formula	symmetry	case	functional	remark	result	lab value
hexagonal Ti2Cu3Al	P6_3/mmc, No. 194	-	r2SCAN meta-GGA	-	volume 14 Å³/atom	-
P6/mmm YCu5(0001) on R-3c InF3(0001)	-	-	r²SCAN+rVV10	this method failed a lab check: work of separation	work of separation 1.82 J/m²	-
trigonal W3MoSe4S4	P3m1, No. 156	-	r²SCAN+rVV10	-	electron density of states mass 1.5 m_e; effective density of conduction states at 300 K 4.6e+19 per cm³; distance to the next conduction band 0.00 eV; hole mass 0.88 m_e; hole density of states mass 0.80 m_e; effective density of valence states at 300 K 1.8e+19 per cm³	-
tetragonal Sr4CaZn	P4/mmm, No. 123	-	PET-OMAD-S (machine-learned potential)	-	lowest optical phonon at the zone centre (negative if imaginary) 39.40 cm⁻¹	-
CsNdTa2O7	P4/mmm	holes	r²SCAN with spin–orbit coupling	-	Seebeck coefficient at 900 K (doping 1e+18 per cm³) 810 μV/K; Seebeck coefficient at 900 K (doping 1e+19 per cm³) 612 μV/K; Seebeck coefficient at 900 K (doping 1e+20 per cm³) 414 μV/K; Seebeck coefficient at 900 K (doping 1e+21 per cm³) 220 μV/K	-
hexagonal Hf2Ta2AlC3	P6_3/mmc, No. 194	-	r2SCAN meta-GGA	-	absorption of a small sphere in water (400 to 700 nm) 12 μm²/μm³; absorption of a small sphere in water (700 to 1350 nm) 3.1 μm²/μm³	-
CdTe (cadmium telluride)	-	+0.5% uniaxial strain along [111]	DFT (PBEsol)	-	volume 34 Å³/atom	unstrained CdTe (F-43m): volume 34.01 Å³/atom (diffraction)
triclinic Bi6HgO4(AsO4)4	P-1, No. 2	-	r2SCAN meta-GGA	-	energy above hull 0.0 meV/atom; cohesive energy 4.02 eV/atom; density 7.67 g/cm³; formation energy with spin-orbit coupling -1.266 eV/atom	-
C2F3N	P21/c	at 1.5 GPa	r²SCAN+D4	-	computed band gap 7.3 eV	-
orthorhombic GeSe2 (germanium diselenide)	Fdd2, No. 43	-	r²SCAN+rVV10	-	bulk modulus 21 GPa	-
orthorhombic K2NiCl3F	Immm, No. 71	-	r²SCAN+U shifted to the HSE06 gap	-	refractive index at 589 nm (along a) 1.62; refractive index at 589 nm (along b) 1.72; refractive index at 589 nm (along c) 1.70	-
tetragonal MgAl2Te4	I-4, No. 82	-	r²SCAN and r²SCAN+rVV10	signs depend on the cell's orientation	electrons' part of the Pockels coefficient (r41) -2.67 pm/V; electrons' part of the Pockels coefficient (r63) -2.76 pm/V; electrons' part of the Pockels coefficient (r13) 0.70 pm/V; electrons' part of the Pockels coefficient (r51) 0.68 pm/V	-
RbAgBaBr4	P21/m	-	r²SCAN+rVV10	-	computed least direct gap 3.37 eV	-
ScInS2	-	(11-20)-oriented film, about 7 Å thick (on the ordered crystal's own axes), with Se for the outermost S	HSE06 hybrid DFT	-	computed band gap 1.8 eV	-
Ca2GeP2	Cmc21	neutral P interstitial, 30-atom cell, from the pure elements	PET-OMAD-S (machine-learned potential)	-	formation energy 1.2 eV	-
cubic Zr4Sb3	I-43d, No. 220	-	r2SCAN meta-GGA	-	volume 23 Å³/atom	-